1. stannite-type CdCu₂SiTe₄, neutral silicon vacancy, silicon-rich environment: r²SCAN+rVV10 unrelaxed defect formation energy 2.20 eV
2. tetragonal ZnCu₂Pt₅Y₂ (space group P4/mbm): r²SCAN Y-4d N(E_F) per eV per Y atom 0.39, Pt-5d N(E_F) per eV per Pt atom 0.21, Cu-3d N(E_F) per eV per Cu atom 0.075, Zn-3d N(E_F) per eV per Zn atom 0.004
3. hexagonal Co₃ZrB₂ (space group P6/mmm): r²SCAN+rVV10, for the best-conducting or the mean polarisation (remark: above a zero of ε1 at 2.21 eV that is too damped to count) lowest plasmon excitation energy (polarization-averaged or polarized along the best-conducting direction) 14.07 eV
4. monoclinic Pb₃Fe₂P₄O₁₆ (space group P2₁/c): r²SCAN+U volume per atom 13.7 Å3/atom; vs experiment: volume = 13.54 Å³/atom (diffraction)
5. NiAs-type AlAs, tin on the aluminum site, 1 of 18 replaced: optB86b-vdW D(E) averaged from about 0.4 eV below to about 0.4 eV above E_F 0.214 states/eV per atom
6. monoclinic Ga₂Ag₃Sc₄ (space group C2/m): r²SCAN worst-axis ρ_0λ 23.5 ×10⁻¹⁶ Ω m²
7. monoclinic Sc₃YSe₆ (space group P2₁/m), magnesium on the yttrium site, in the growth environment that most promotes this defect: r²SCAN with HSE06 band edges formation energy in the 0 charge state with the Fermi level at the valence band maximum 1.18 eV, formation energy in the -1 charge state with the Fermi level at the valence band maximum 1.20 eV
8. monoclinic Al₂Cu₂Te₃S (space group C2): r²SCAN E_form -0.53 eV per atom
9. hexagonal Au₅Sr (space group P6/mmm): LDA lowest q = 0 optical phonon frequency ν_opt (minus sign if imaginary) 39.31 cm^-1
10. orthorhombic W₃B (space group Cmcm): r²SCAN ε″ (interband, 3 eV) 21, ε″ (interband, 5 eV) 16
11. amorphous Sb35Se38Te27: r²SCAN+rVV10 (remark: a learned potential made the glass) mass density ρ_m 5.51 g/cm³
12. monoclinic C₁₅H₈BrCl₂FO (space group Pc): r²SCAN+rVV10 V_zz(O) -18.1 ×10²¹ V/m², EFG asymmetry (O) 0.30, unsigned quadrupole coupling constant (QCC) of O 11.2 MHz, frequency of the uppermost O NQR line 3.30 MHz, V_zz(Br) 77.4 ×10²¹ V/m², EFG asymmetry (Br) 0.17
13. orthorhombic AlSrAs (space group Pnma): r²SCAN+rVV10 reflectance at 450 nm 42 %, reflectance at 550 nm 41 %, reflectance at 633 nm 39 %, reflectance at 650 nm 39 %
14. rhombohedral Ag₃Pt₅ (space group R-3m): MACE-MPA-0 (machine-learned potential) VRH shear modulus G 55.71 GPa, Young's modulus E in the Hill approximation 151.6 GPa, elastic constant C11 300.1 GPa, elastic constant C12 151.6 GPa, elastic constant C13 121.8 GPa, elastic constant C33 256.6 GPa
15. hexagonal GaInZn₄O₇ (space group P6₃/mmc): r²SCAN incompressibility 164 GPa
16. monoclinic Ho₂Si₄CN₆ (space group P2₁/c), aluminum on the silicon site, 4e Wyckoff site, (x, y, z) = (0.18, 0.23, 0.66): DD-RSH-CAM (remark: further charges may be stable; 4f levels left out) (+/0) CTL above the VBM 0.23 eV, (+/0) CTL below the CBM 4.78 eV, (0/−) CTL above the VBM 0.74 eV, (0/−) CTL below the CBM 4.27 eV
17. tetragonal V₄SrO₉ (space group P4/n), absolute temperature 600 K: r²SCAN+U cubic-to-harmonic force ratio in percent at classical thermal displacements 22, four-phonon scattering as a percentage of all scattering of heat-carrying phonons 12, percentage contribution of tunneling to thermal conductivity 17
18. cubic InRuBa₂O₆ (space group Fm-3m), biaxially strained by +0.5% in the (111) plane: GGA-PBEsol (remark: not the ground state) net magnetic moment μ 0.30 μ_B/atom
19. cubic InP (space group F-43m), pair made of a phosphorus vacancy and carbon on the phosphorus site: r²SCAN binding energy of the complex for (C(P)–V(P))•• formed from C(P)′ + V(P)••• (isolated defects minus complex) 0.89 eV, binding energy of the complex for (C(P)–V(P))× formed from C(P)′ + V(P)• (isolated defects minus complex) 0.45 eV
20. rhombohedral ZrBi₂MgO₆ (space group R-3): LDA lowest q = 0 optical phonon frequency ν_opt (minus sign if imaginary) 100.0 cm^-1
21. monoclinic BiYSr₂O₆ (space group C2/m): r²SCAN electron effective mass m* 0.52 m_e
22. tetragonal In₂MgCa₃ (space group P4/mmm): r²SCAN lightness (L*) 82, a* value -2, b* 2, C* 3
23. orthorhombic Ga₆Mg₆Ca (space group Immm): r²SCAN real permittivity ε′ at 633 nm -23, Im(ε) at 633 nm 17
24. cubic InAs (space group Pa-3): GGA-PBEsol lowest q = 0 optical phonon frequency ν_opt (minus sign if imaginary) 40.65 cm^-1